Computed values

Ti₄S₅O (C2, #5) was studied in HSE06, where its calculated energy band gap equals 0.0 eV.
yellow-phase cesium tin triiodide (Pnma, #62) was studied in HSEsol, where its calculated energy band gap equals 2.6 eV.
In the lab, SrS (Fm-3m) shows a band gap of 4.3 eV (face-centred cubic). rock salt strontium sulphide (Fm-3m, #225) (at the r2SCAN+rVV10 geometry) was studied in G0W0@PBE, where its calculated energy band gap equals 4.1 eV.
Ba₂Ca(BO₃)₂ (C2/m, #12) was studied in HSE06, where its calculated energy band gap equals 5.9 eV.
ordered HgS₀.₇₅Te₀.₂₅ (R3m, #160) was studied in PBEsol, where its calculated energy band gap equals 0.0 eV.
Within r2SCAN, Y₅SiSe₄ (I4/m, #87) is found to have a calculated energy band gap of 0.0 eV.
ordered Li₂Hg₀.₅Cd₀.₅SnS₄ (P1, #1) was studied in HSE06, where its calculated energy band gap equals 2.9 eV.
Within HISS, Mg3Hg3S4Te2 (P3m1) is found to have a calculated energy band gap of 0.9 eV.
Pb₂BiIrO₈ (Cmmm, #65) was studied in HSE06, where its calculated energy band gap equals 0.0 eV.
scheelite-type PuGeO₄ was studied in HSE06, where its calculated energy band gap equals 3.3 eV.
Within r2SCAN, Cu(O₂)(SeO₃) (P2₁2₁2₁, #19) is found to have a calculated energy band gap of 1.2 eV.
In the lab, unstrained Ti3S (phase not stated) shows a band gap of 0 eV (metallic, no gap). Within HISS+SOC, Ti3S (P6322) (on the lattice of Zr3S) is found to have a calculated energy band gap of 0.0 eV.
In₂GaAsSb₂ (P3m1, #156) ((0001)-plane biaxial strain: +1.5%) was studied in PBEsol, where its calculated energy band gap equals 0.0 eV.
AgInSn (Amm2, #38) was studied in LDA, where its calculated energy band gap equals 0.0 eV.
Within HSE06, a configurationally random alloy of Ba₂Mg₀.₇₅Zn₀.₂₅TeO₆ (Fm-3m, #225) is found to have a calculated energy band gap of 3.5 eV.
Within r2SCAN, CaAg₄MgO₄ (P-1, #2) is found to have a calculated energy band gap of 1.2 eV.
NaRhGeO₄ (Pmmn, #59) was studied in HSE06, where its calculated energy band gap equals 3.6 eV.
Within HSEsol+SOC, a TaPt₂Ni(100) slab (Pmmn, #59) (11.0 Å thick film) is found to have a calculated energy band gap of 0.0 eV.
Within HSE06, K₂AgCuCl₄ (Imma, #74) is found to have a calculated energy band gap of 3.8 eV.
Within HSE06, ordered Mo₀.₇₅W₀.₂₅O₃ (Cm, #8) is found to have a calculated energy band gap of 3.0 eV.
In the lab, NbOI2 (C2) shows an optical gap of 1.74 eV (nanostructure, 100 nm, optical absorption). niobium oxide diiodide (NbOI₂) (C2/m, #12) was studied in rev-vdW-DF2, where its calculated energy band gap equals 0.6 eV.
In the lab, unstrained SnTe (NaCl type, Fm-3m) shows a band gap of 0.18 eV (at L). rock salt tin monotelluride (Fm-3m, #225) (uniaxially strained by +1.5% along [111], zero transverse strain) was studied in M06-2X, where its calculated energy band gap equals 2.2 eV.
Within GW (G0W0@r²SCAN), AlBiO₃ (C2/m, #12) ((001)-plane biaxial strain: -1%) is found to have a calculated energy band gap of 4.0 eV.
Within r²SCAN+rVV10, Ba2Ag2SbAs (P-6m2) is found to have a calculated energy band gap of 0.1 eV.